Simulation summary

AlBa3S4Br in Pnma, at a temperature of 300 K
functional: r²SCAN+rVV10
median mean free path Λ of thermal energy carriers: 19 nm
median group velocity of heat-carrying phonons: 2.1 km/s
median relaxation time of heat-carrying phonons: 8.3 ps

permingeatite (Cu3SbSe4)
functional: the RPA on the volume (on r²SCAN's orbitals)
RPA equilibrium volume: 22.43 Å³/atom
experiment: volume = 22.59 Å³/atom (diffraction)

AlMgY in P-62m
functional: r²SCAN+SOC
remark: The undoped crystal's own electrons and holes change the coefficient by 10 μV/K or more up to 10²¹ per cm³ at 300 K, up to 10²¹ at 600 K and up to 10²¹ at 900 K, and the second set's often at heavier doping and lower temperature too. Those values, of which some even have their sign reversed, hang on the overlap, and on giving electrons and holes the same relaxation time. r2SCAN can close a real gap. HSE06 gives these bands no gap
undoped thermopower S at 300 K with relaxation time inversely proportional to the DOS: 13 μV/K
undoped thermopower S at 600 K with relaxation time inversely proportional to the DOS: 12 μV/K
undoped thermopower S at 900 K with relaxation time inversely proportional to the DOS: 6 μV/K

LiVO5Te in P2_12_12_1, interstitial H
functional: r²SCAN with HSE06 band edges
zero-phonon line for hole capture in charge state 0: 2.02 eV
relaxation energy for hole capture in charge state 0: 0.64 eV
vertical emission energy for radiative hole capture by the 0 state: 1.39 eV
luminescence band width at 300 K for capture of a hole by the defect with charge 0: 0.65 eV

Pd(001) deposited on Nb2O5(111) (B-type pentoxide structure)
functional: r²SCAN+rVV10
equilibrium interfacial distance d_0: 1.69 angstrom

TiNiP in Pnma
functional: r²SCAN+DMFT at 600 K with a fixed double counting, paramagnetic
DMFT spectral gap in the paramagnetic state: 0.0 eV
DMFT quasiparticle mass enhancement m*/m_b: 1.20
Sommerfeld constant per formula unit calculated within DMFT: 4.8 mJ/(mol K²)
largest equal-time local moment along one axis in DMFT: 1.59 Bohr magnetons
maximum persistent local magnetic moment along one axis in the paramagnetic state (DMFT): 0.10 Bohr magnetons

Sn2AgNi3Sb in Cm
functional: hybrid DFT (HSE06)
remark: without LO-TO splitting
highest phonon wavenumber at q = 0 (without LO–TO splitting): 257 1/cm

orthorhombic ZrGe(010) on top of monoclinic AlGa3N4(010) [wurtzite (11-20)]
functional: r²SCAN+rVV10
minimum atom–atom distance between film and substrate: 1.97 angstrom
interfacial dipole: -0.53 eV

TaSmNaKO5 in P4/nmm, Ni-for-Ta substitution
functional: r²SCAN with HSE06 band edges
remark: further charges may be stable; 4f levels left out
E(0/-1) - E_VBM: 1.45 eV
E_CBM - E(0/-1): 3.63 eV
E(-1/-2) - E_VBM: 2.72 eV
E_CBM - E(-1/-2): 2.35 eV
E(-2/-3) - E_VBM: 3.90 eV
E_CBM - E(-2/-3): 1.17 eV

SnCu2BaS4 in I222, pressurized to 1 GPa
functional: DFT-PBEsol
calculated direct gap E_g,dir: 0.648 eV
experiment: SnCu2BaS4 (trigonal, P31) at ambient pressure: band gap = 1.96 eV

beta-Nb2C
functional: DFT (r2SCAN)
ħω_max: 83 meV

Dy2B4O9 in P-1
functional: DFT (r2SCAN)
number of electrons in occupied 5d states per Dy atom: 1.1
occupied Dy 5d band center relative to the valence band maximum: -2.90 eV
number of electrons in occupied 2p states per B atom: 1.0
occupied B 2p band center relative to the valence band maximum: -5.37 eV
number of electrons in occupied 2p states per O atom: 4.9
occupied O 2p band center relative to the valence band maximum: -2.97 eV